Calculated properties

[r²SCAN] InRuO₃ (R32): net magnetic moment = 0.0 μB/atom
[r²SCAN] YSc₂Ga (Cmcm): net magnetic moment = 0.5 μB/atom
[HISS] CsErS2 (P63/mmc) (remark: not the ground state): net magnetic moment = 0.8 μB/atom
[r²SCAN] SmMn₆Sn₆ (P6/mmm) (remark: 4f moments left out; the magnetic order is undecided): net magnetic moment = 1.6 μB/atom; vs lab value: SmMn6Sn6 (Immm): saturation moment per atom 1 μB (2 K, magnetization isotherms)